Simulation summary

At the DFT-r2SCAN level, aluminum selenite (P63/m, No. 176) shows an rms vibrational amplitude of aluminum in the c direction at 298 K of 0.068 Å, a r.m.s. amplitude of thermal vibration of Al transverse to the c-axis at T = 298 K of 0.096 Å, an rms vibrational amplitude of selenium in the c direction at 298 K of 0.073 Å, a r.m.s. amplitude of thermal vibration of Se transverse to the c-axis at T = 298 K of 0.086 Å, an rms vibrational amplitude of oxygen in the c direction at 298 K of 0.090 Å and a r.m.s. amplitude of thermal vibration of O transverse to the c-axis at T = 298 K of 0.109 Å. According to r2SCAN+rVV10, SnZrF6 (P2/c, No. 13) has a calculated density of 5.01 g/cm^3, an E_compound − E_competing phases of -3 meV per atom and a cohesive energy per atom of 5.32 eV per atom. In experiments on SnZrF6 (phase not stated), the density is 4.21 g/cm³ (298 K). At the DFT-r2SCAN level, Au2Sr4BaO8 (I4/mmm, No. 139) (at T = 300 K) shows a median mean free path of heat-carrying phonons of 23 nm, a median vg (heat carriers) of 2.8 km s⁻¹ and a median lifetime of the phonons responsible for heat conduction of 8.5 ps. According to DFT-r2SCAN, Ir4Co3Fe2 (C2/m, No. 12) has a magnetization M of 1.40 μB/atom. According to DFT-r2SCAN, Ba2Ag4Ga3Al (P-4m2) has a PDOS(EF) of barium 5d orbitals per eV per atom of Ba of 0.71, a PDOS(EF) of silver 4d orbitals per eV per atom of Ag of 0.074, a PDOS(EF) of gallium 4s orbitals per eV per atom of Ga of 0.043, a PDOS(EF) of gallium 4p orbitals per eV per atom of Ga of 0.93 and a PDOS(EF) of aluminum 3p orbitals per eV per atom of Al of 0.70. According to r2SCAN with HSE06 band edges, a zirconium interstitial in Zr2N2Se (P63/mmc, No. 194) (remark: further charges may be stable) has a number of singly occupied orbitals in the +4 charge state of 0.00 and a number of singly occupied orbitals in the +3 charge state of 1. At the HISS level, a (11-20) slab of Al4Cu2Ni3Pt (P3m1, No. 156) (8.0 Å thin film) shows an E_vac − EF of 4.61 eV. According to DFT-r2SCAN, Pt12Y2Si7 (P-3, No. 147) has a 4d-projected electron count per Y site in the occupied bands of 2.1, an occupied Y 4d band center relative to the Fermi level of -3.46 eV, a 5d-projected electron count per Pt site in the occupied bands of 9.0, an occupied Pt 5d band center relative to the Fermi level of -4.39 eV, a 3p-projected electron count per Si site in the occupied bands of 2.9 and an occupied Si 3p band center relative to the Fermi level of -5.16 eV. At the DFT-r2SCAN level, La3Pt7B2 (R-3m) shows a nearest-neighbour Pt–B distance of 2.18 Å, a Pt–Pt nearest-neighbor distance of 2.78 Å and a nearest-neighbour La–Pt distance of 3.18 Å. According to CHGNet 0.3.0 (machine-learned potential), Ti4CoNiAl5 (Pm) (-3% biaxial strain in the (010) plane, other dimensions held) has an energy relative to the unstrained structure of 24.65 meV per atom and an average of the two in-plane principal stresses (tension taken as positive) of -8.944 GPa. According to r2SCAN with HSE06's shift, amorphous C53B28Si19 at 2.455 g/cm³ (remark: a learned potential made the glass; this method failed a lab check: refractive index) has an index of refraction (n) for 633 nm light of 2.922. According to DFT-r2SCAN, Sn2PdNiHf2 (Pm, No. 6) has an energy above the hull (EAH) of 12 meV per atom, a cohesive energy per atom of 5.38 eV per atom, a calculated density of 10.56 g/cm^3 and a SOC-corrected formation energy of -0.714 eV per atom. At the PBEsol+DMFT level, AgPt2Cr (P4/mmm, No. 123) shows a maximum dynamically screened moment of a d shell in the paramagnetic state of 2.975 μB and a largest unscreened (instantaneous) d-shell local moment of 3.350 μB. At the DFT-r2SCAN level, Ca3SiO (Pnma, No. 62) shows a pressure coefficient of the highest-frequency mode of 8.1 cm-1/GPa, a mode Grüneisen parameter of the highest-frequency phonon of 1.19, a minimum mode Grüneisen parameter for frequencies at or above 50 cm-1 of -0.6 and a bulk modulus of 64 GPa. According to r2SCAN+D3, rock-salt EuTe (Fm-3m) has a longitudinal acoustic velocity (vL) of 3.28 km s⁻¹, a speed of sound (shear) of 1.98 km s⁻¹ and a Debye temp. of 195 K. Experiment gives it a Debye temperature of 140 K (calorimetric, specific heat). At the DFT-PBEsol level, Ni2SrSb2 (P-3m1, No. 164) shows a calculated density of 6.541 g/cm^3, a mean NN distance of 2.637 Å, a cell parameter a of 4.259 Å, a lattice parameter c of 7.250 Å and a mean bond length between the Ni site and its 7 nearest neighbours of 2.806 Å. According to DFT-r2SCAN, NiSbSe (Pmn21, No. 31) has an average volume per atom of 19.6 Å^3/atom. Measurements on NiSbSe (P213) find a volume of 18.79 Å³/atom (diffraction). According to DFT-r2SCAN, IrNdGe (Pnma, No. 62) has a Drude plasma energy of 3.7 eV, an RMS Fermi speed of 0.44 ×10⁶ m/s, a logarithmic average phonon frequency ω_log of 10 meV, a λ-weighted rms phonon frequency √⟨ω²⟩ of 12 meV, a product λ⟨ω²⟩ of electron-phonon coupling strength and mean-square phonon energy of 95 meV² and a λ-weighted median phonon energy of 9.9 meV. At the DFT-r2SCAN level, Sc2(SeO3)3 (P63/m) (remark: without LO-TO splitting) shows an ω_max(Γ) of 946 cm⁻¹. According to HSE06 + SOC, n-type carriers in ordered Cd0.5Zn0.5SnAs2 (I-4, No. 82) has a (S²σ/τ)_max at T = 300 K of 0.69 ×10¹⁰ W/(m K² s), a (S²σ/τ)_max at T = 600 K of 1.9 ×10¹⁰ W/(m K² s) and a (S²σ/τ)_max at T = 900 K of 5.1 ×10¹⁰ W/(m K² s). According to DFT-r2SCAN, Mo2W6V3 (C2/m, No. 12) has a 46 component of the elastic stiffness tensor in Voigt notation of -23.4 GPa. According to r2SCAN+rVV10, AlCsOTe (Cmcm, No. 63) has a calculated Eg of 2.64 eV. At the DFT-PBEsol level, Zn2HgTe3 (P1) (+1.2% uniaxial strain along [001]) shows an energy relative to the unstrained structure of 0.690 meV per atom and a uniaxial tensile stress (negative in compression) of 0.687 GPa. At the DFT-r2SCAN level, YScSi2O7 (C2) (at 300 K) shows an a-axis κph within one 100 nm crystallite of 5.5 W/m·K, a grain-interior phonon thermal conductivity parallel to b at 100 nm grain size of 4.0 W/m·K and a lattice thermal conductivity along the c axis within a single 100 nm grain of 5.0 W/m·K. According to r2SCAN with HSE06's shift, non-crystalline B0.66Ba0.24Y0.1O0.647N0.488 (remark: a learned potential made the glass) has a calculated Tauc-plot optical bandgap of 4.307 eV and an index of refraction (n) for 633 nm light of 1.835. At the r2SCAN+U level, In2FeBiO6 (R3, No. 146) shows a Fe spin moment magnitude (with SOC) of 4.00 μB. According to r2SCAN+U, Co3La2SrO9 (P-1, No. 2) has a PDOS(EF) of strontium 4d orbitals per eV per atom of Sr of 0.002, a PDOS(EF) of lanthanum 5d orbitals per eV per atom of La of 0.002, a PDOS(EF) of lanthanum 4f orbitals per eV per atom of La of 0.001, a PDOS(EF) of cobalt 3d orbitals per eV per atom of Co of 0.12 and a PDOS(EF) of oxygen 2p orbitals per eV per atom of O of 0.075. At the r2SCAN+U level, VB4O7 (Cmcm, No. 63) (at T = 300 K) shows a cubic anharmonicity of the forces at classical thermal amplitudes as a percentage of the harmonic term of 10, a percentage of the inverse lifetime of heat-carrying phonons due to four-phonon collisions of 2 and a percentage contribution of tunneling to thermal conductivity of 2. At the r2SCAN+U level, zinc molybdate (P2/c, No. 13) shows a Debye sound velocity of 2.92 km s⁻¹, a maximum sound velocity over all directions of 7.13 km s⁻¹, a slowest speed of sound in any crystal direction of 1.31 km s⁻¹, an acoustic impedance Z (polycrystal) of 34.1 MRayl and a minimum lattice thermal conductivity at 300 K (Cahill model) of 1.08 W/m·K. According to DFT-r2SCAN, a (110) slab of ordered CoGa0.2Al0.8 (P4/mmm, No. 123) (8.0 Å thin film) has a surface formation energy of 2.29 J/m2. According to DFT-HSE06, AgNiS2O8 (P-1, No. 2) has a calculated lowest direct bandgap of 1.30 eV. According to DFT-r2SCAN, CoCuTe4 (C2/m, No. 12) has a 46 component of the elastic stiffness tensor in Voigt notation of -4.2 GPa.